r2SCAN+U run on SnCrF4 (C2/c, monoclinic) (remark: has imaginary modes; without LO-TO splitting) finished: ω_max(Γ) = 428 1/cm
r²SCAN run on InCs2SbCl6 (Fm-3m, cubic), (111) slab finished: specific surface energy = 0.08 J m-2
LDA run on CsRbOsO4 (I-4), K substituting for Rb, 1 in 4 (remark: doubtful) finished: calculated largest Eg near the Fermi energy = 1.626 eV
r²SCAN run on BiPd14Y (P4/mmm, tetragonal) finished: optical dielectric constant (real part, 633 nm) = -7.9, imaginary part of the dielectric function at 633 nm = 19
TASK run on petzite AuAg3Te2 finished: calculated band gap Eg = 0.57 eV [measured: band gap = 0.58 eV (cubic petzite, powder, 300 K, UV-Vis-NIR diffuse reflectance)]
r²SCAN run on Be2RbP3O10 (C2/c, monoclinic), temperature: 600 K finished: 50% thermal conductivity accumulation frequency at 100 nm grain size = 100 1/cm, 90% thermal conductivity accumulation frequency at 100 nm grain size = 496 1/cm
r2SCAN shifted to the HSE06 gap run on Ga3O3N (P-6, hexagonal) finished: real part of the refractive index at 589 nm with the electric field perpendicular to c = 1.90, c-axis refractive index at 589 nm = 1.93
r²SCAN run on Ba3Rh2IrO9 (R-3m) finished: density of states at the Fermi level with spin-orbit coupling = 0.41 per eV per atom
PBEsol run on SnSi3CGe3 (Amm2, orthorhombic) finished: density of states within about 0.2 eV of the Fermi energy = 0.247 states/eV per atom
HSE06+D3 run on GaSBr (Pmn2_1, orthorhombic) finished: net magnetic moment μ = 0.00 μB/atom
rSCAN run on tetragonal lanthanum orthovanadate (I4_1/amd, tetragonal), Se at the vanadium position (Se_V), substituted fraction x = 1/8 (remark: doubtful: it includes the strain energy of another functional's geometry) finished: substitution energy = 8.59 eV
r2SCAN with spin–orbit coupling run on lutetium orthoniobate (P2/c, monoclinic), conduction electrons finished: thermopower at 300 K for a doping level of 1e+18 cm⁻³ = -682 uV/K, thermopower at 300 K for a doping level of 1e+19 cm⁻³ = -484 uV/K, thermopower at 300 K for a doping level of 1e+20 cm⁻³ = -289 uV/K, thermopower at 300 K for a doping level of 1e+21 cm⁻³ = -118 uV/K